DFT results

DFT-r2SCAN predicts that Cs5Ag2PO4 in P-42m, tetragonal has a mean atomic volume of 30.0 A^3/atom.
BEEF-vdW predicts that PtSe2 in P-3m1, trigonal has a mean atomic volume of 24.6 A^3/atom. Experiment gives it a volume of 20.18 Å³/atom (diffraction).
DFT-r2SCAN gives BaAgCuSiSe4 in I-4, tetragonal a mean atomic volume of 25.0 A^3/atom.
r2SCAN+U gives ZrTiVO6 in Pna21 a mean atomic volume of 10.5 A^3/atom.
DFT (LDA) predicts that ordered LiCl0.5I0.5 in I-42d, tetragonal (+1.5% biaxial strain in the (001) plane) has a mean atomic volume of 24.9 A^3/atom.
r2SCAN+rVV10 gives AgGaNb2S5 in Pmn21 a mean atomic volume of 18.9 A^3/atom.
HSE06+D3 gives Zr2Ga in I4/mcm, tetragonal a mean atomic volume of 19.3 A^3/atom. Experimentally, Zr2Ga (I4/mcm) has a volume of 20.39 Å³/atom (diffraction).
DFT-r2SCAN gives NaAg2 in Fd-3m, cubic a mean atomic volume of 20.7 A^3/atom. When NaAg2 (Fd-3m) is measured, the volume is 20.72 Å³/atom (diffraction).
PBE0 gives Lu2O3 in Immm, orthorhombic a mean atomic volume of 16.0 A^3/atom. Experiment gives Lu2O3 (I213) a volume of 13.94 Å³/atom (diffraction).
Tersoff (force field) gives bromellite (BeO) (+2.4% uniaxial strain along [1-100]) a mean atomic volume of 7.5 A^3/atom. In experiments on unstrained BeO (P63mc), the volume is 6.90 Å³/atom (diffraction).
DFT-r2SCAN gives Y3Ni4Si4 in Immm a mean atomic volume of 16.5 A^3/atom.
DFT-HSE06 predicts that ordered MgSnP1.5As0.5 in C2, monoclinic (+1.5% biaxial strain in the (001) plane) has a mean atomic volume of 26.0 A^3/atom.
r2SCAN+rVV10 gives BiSnBS4 in P2_1, monoclinic a mean atomic volume of 23.3 A^3/atom.
r2SCAN0 gives Cu4SeO in P-43m a mean atomic volume of 17.5 A^3/atom.
DFT-r2SCAN gives LaTaSi3 in P6_3/mmc, hexagonal a mean atomic volume of 19.4 A^3/atom.
DFT-r2SCAN predicts that MgPdGa in P-6m2 has a mean atomic volume of 16.4 A^3/atom.